Simulation summary

NbVRh6 (P4/mmm, no. 123) by r²SCAN => distance to the convex hull 14 meV per atom, crystal binding energy relative to isolated atoms 5.96 eV per atom, density of states at the Fermi level 0.51 per eV per atom, bare linear specific-heat coefficient γb 9.60 mJ/(mol K²), calculated density 11.33 g cm⁻³
thortveitite (Sc2Si2O7) by GGA-PBEsol => average linear thermal expansion coefficient at 300 K 1.989 10⁻⁶/K, Grüneisen parameter at 300 K 0.405, heat capacity Cp at 300 K 185.0 J/(mol K), 298.15 K entropy 165.0 J/(mol K); vs observed: linear thermal expansion coefficient 5.4 10⁻⁶/K (polycrystal, 295 to 1523 K, dilatometry up to 1250 °C)
Au4Ni (I4/mmm, no. 139) by PBEsol+DMFT => Sommerfeld coefficient γ 8.465 mJ/(mol K²)
Ba4NiBiO8 (Cmmm, no. 65) by PBEsol+DMFT => Sommerfeld coefficient γ 10.96 mJ/(mol K²)
Sc8CTe4S3 (R-3m) by r²SCAN => distance to the convex hull 50 meV per atom, crystal binding energy relative to isolated atoms 5.17 eV per atom, density of states at the Fermi level 0.37 per eV per atom, bare linear specific-heat coefficient γb 13.9 mJ/(mol K²), calculated density 4.92 g cm⁻³, formation energy per atom including spin-orbit coupling -1.555 eV per atom
Ta2Ti2GeSi (P4mm), +2.25% shear strain between [110] and [001] by PBEsol+DMFT => Sommerfeld coefficient γ 9.270 mJ/(mol K²)
Ca6ZnAl2 (Immm, no. 71) by r²SCAN => distance to the convex hull 77 meV per atom, crystal binding energy relative to isolated atoms 2.48 eV per atom, density of states at the Fermi level 0.78 per eV per atom, bare linear specific-heat coefficient γb 16.56 mJ/(mol K²), calculated density 2.07 g cm⁻³
CoAlB3O7(OH) (Fmm2, no. 42) by r2SCAN, quasi-harmonic to first order, at constant pressure, with the electrons' part, if any => r2SCAN-calculated heat capacity Cp at 300 K 178 J/(mol K)
CaAg7F12 (Immm, no. 71) by r²SCAN => distance to the convex hull 63 meV per atom, crystal binding energy relative to isolated atoms 3.28 eV per atom, density of states at the Fermi level 0.19 per eV per atom, bare linear specific-heat coefficient γb 8.8 mJ/(mol K²), calculated density 5.57 g cm⁻³
YCo2RhB2 (Cmmm, no. 65) by r²SCAN => distance to the convex hull 31 meV per atom, crystal binding energy relative to isolated atoms 5.76 eV per atom, density of states at the Fermi level 0.26 per eV per atom, bare linear specific-heat coefficient γb 3.66 mJ/(mol K²), calculated density 7.95 g cm⁻³
SrMnF5 (C2/c, no. 15) by r2SCAN+U => vibrational contribution to the entropy at 50 K 22.4 J/(mol K), vibrational contribution to the entropy at 100 K 62.3 J/(mol K), vibrational contribution to the entropy at 200 K 135.8 J/(mol K), vibrational contribution to the entropy at 298 K 191.8 J/(mol K), vibrational contribution to the entropy at 600 K 303.8 J/(mol K), vibrational contribution to the entropy at 1000 K 390.6 J/(mol K)
Co4Ni3 (I4/mmm, no. 139) by PBEsol+DMFT => Sommerfeld coefficient γ 121.94 mJ/(mol K²)
theta-TaN (P-6m2, no. 187) by r²SCAN => equilibrium volume at 300 K 10.84 Å3/atom, mass density at 300 K 14.93 g cm⁻³, static bulk modulus 359 GPa, bulk modulus at 0 K 353 GPa, bulk modulus at 300 K 350 GPa, isobaric heat capacity at 300 K 37.4 J/(mol K); vs observed: volume 10.78 Å³/atom (diffraction), bulk modulus 351 GPa (powder, in situ high-pressure X-ray diffraction); TaN (hexagonal): heat capacity 40.6 J/(mol K) (298 K); TaN (hexagonal, P-62m): density 14.1 g/cm³ (directly measured, not X-ray density)
V2TeSe6 (P-31m, no. 162), with the lattice vectors of Sn2TeSe6 by PBEsol+DMFT => Sommerfeld coefficient γ 146.16 mJ/(mol K²)
SnNbS2 (P63/mmc, no. 194) by r²SCAN => distance to the convex hull 0.0 meV per atom, crystal binding energy relative to isolated atoms 4.89 eV per atom, density of states at the Fermi level 0.28 per eV per atom, bare linear specific-heat coefficient γb 2.64 mJ/(mol K²), calculated density 5.42 g cm⁻³, formation energy per atom including spin-orbit coupling -0.982 eV per atom; vs observed: density 5.51 g/cm³ (X-ray density, X-ray powder diffraction)
Nb6BiSb (Pm-3, no. 200) by PBEsol+DMFT => Sommerfeld coefficient γ 7.808 mJ/(mol K²)
NbCoNiAl (F-43m, no. 216), under uniaxial strain of +2% in the [111] direction, other dimensions fixed by PBEsol+DMFT => Sommerfeld coefficient γ 18.596 mJ/(mol K²)
L12 VPd3, biaxially strained by +2.4% in the (111) plane, cell otherwise fixed by PBEsol+DMFT (remark: not the ground state) => Sommerfeld coefficient γ 82.96 mJ/(mol K²)
V3Te (Pm-3n) by r2SCAN+DMFT at 600 K with a fixed double counting => share of the density of states projected onto magnetic ions at the poorer gap edge in dynamical mean-field theory (0 if there is no gap or a wide band sets it) 0.00 %, electronic heat capacity coefficient by DMFT 7.2 mJ/(mol K²)
MnCo (Imma, no. 74) by r²SCAN => distance to the convex hull 90 meV per atom, crystal binding energy relative to isolated atoms 4.08 eV per atom, density of states at the Fermi level 0.46 per eV per atom, bare linear specific-heat coefficient γb 2.18 mJ/(mol K²), calculated density 7.63 g cm⁻³
ordered Zr0.5Ti0.5N (Pmmn, no. 59) by PBEsol+DMFT => Sommerfeld coefficient γ 2.030 mJ/(mol K²)
AgRhNpO6 (P-31c, no. 163) by r²SCAN => distance to the convex hull 61 meV per atom, crystal binding energy relative to isolated atoms 4.92 eV per atom, density of states at the Fermi level 0.39 per eV per atom, bare linear specific-heat coefficient γb 8.19 mJ/(mol K²), calculated density 7.92 g cm⁻³, formation energy per atom including spin-orbit coupling -1.654 eV per atom
Pd7SnTe2 (I4/mmm) by r²SCAN => distance to the convex hull 57 meV per atom, crystal binding energy relative to isolated atoms 4.00 eV per atom, density of states at the Fermi level 0.46 per eV per atom, bare linear specific-heat coefficient γb 10.8 mJ/(mol K²), calculated density 10.1 g cm⁻³, formation energy per atom including spin-orbit coupling -0.338 eV per atom
Cs2NbF6 (P-3m1, no. 164) by harmonic phonons (r2SCAN, with PBEsol+U's Born charges) => band-edge frequency ratio f_upper/f_lower of the first phononic bandgap calculated with r2SCAN (1 if no gap exists) 1.15, r2SCAN zero-point vibrational energy 37.5 meV per atom, harmonic vibrational entropy at 298 K from r2SCAN 318.6 J/(mol K), harmonic vibrational heat capacity at 298 K calculated with r2SCAN 200.7 J/(mol K)
Sc4B3Bi (P-6m2, no. 187) by PET-OMat, harmonic, on a structure that the potential relaxed and DFT didn't => first phononic band gap edge ratio from a machine-learned interatomic potential (upper/lower, 1 when there is no gap) 1.07, MLIP zero-point energy E_ZPE 58.5 meV per atom, S_vib (298 K, MLIP) 186.4 J/(mol K)
MoMn2C (Cmcm, no. 63), double counting: fixed, bands: pbesol, kelvin: 600 by PBEsol+DMFT at 600 K with a fixed double counting => share of the density of states projected onto magnetic ions at the poorer gap edge in dynamical mean-field theory (0 if there is no gap or a wide band sets it) 0.00 %, electronic heat capacity coefficient by DMFT 15.6 mJ/(mol K²)
MnTiSe4 (P2/m) by r2SCAN+rVV10 => distance to the convex hull 27 meV per atom, crystal binding energy relative to isolated atoms 4.17 eV per atom, density of states at the Fermi level 0.31 per eV per atom, bare linear specific-heat coefficient γb 4.32 mJ/(mol K²), calculated density 5.35 g cm⁻³
Ba2MgAu2 (Ibam) by r²SCAN => distance to the convex hull 30 meV per atom, crystal binding energy relative to isolated atoms 3.16 eV per atom, density of states at the Fermi level 0.51 per eV per atom, bare linear specific-heat coefficient γb 5.95 mJ/(mol K²), calculated density 6.87 g cm⁻³, formation energy per atom including spin-orbit coupling -0.643 eV per atom
YFe2Al (Pmma, no. 51) by r²SCAN => distance to the convex hull 3 meV per atom, crystal binding energy relative to isolated atoms 4.50 eV per atom, density of states at the Fermi level 0.49 per eV per atom, bare linear specific-heat coefficient γb 4.60 mJ/(mol K²), calculated density 5.45 g cm⁻³
Bi3TiO7 (C2221, no. 20) by r²SCAN => distance to the convex hull 68 meV per atom, crystal binding energy relative to isolated atoms 4.61 eV per atom, density of states at the Fermi level 0.38 per eV per atom, bare linear specific-heat coefficient γb 9.9 mJ/(mol K²), calculated density 8.48 g cm⁻³, formation energy per atom including spin-orbit coupling -1.615 eV per atom
Ca2AuZn7 (P-4m2) by r²SCAN => distance to the convex hull 60 meV per atom, crystal binding energy relative to isolated atoms 2.10 eV per atom, density of states at the Fermi level 0.45 per eV per atom, bare linear specific-heat coefficient γb 10.5 mJ/(mol K²), calculated density 6.50 g cm⁻³, formation energy per atom including spin-orbit coupling -0.314 eV per atom
hexagonal WN (P-6m2, no. 187) by r²SCAN => average linear thermal expansion coefficient at 300 K 9.599 10⁻⁶/K, Grüneisen parameter at 300 K 3.354, heat capacity Cp at 300 K 43.52 J/(mol K), 298.15 K entropy 51.04 J/(mol K)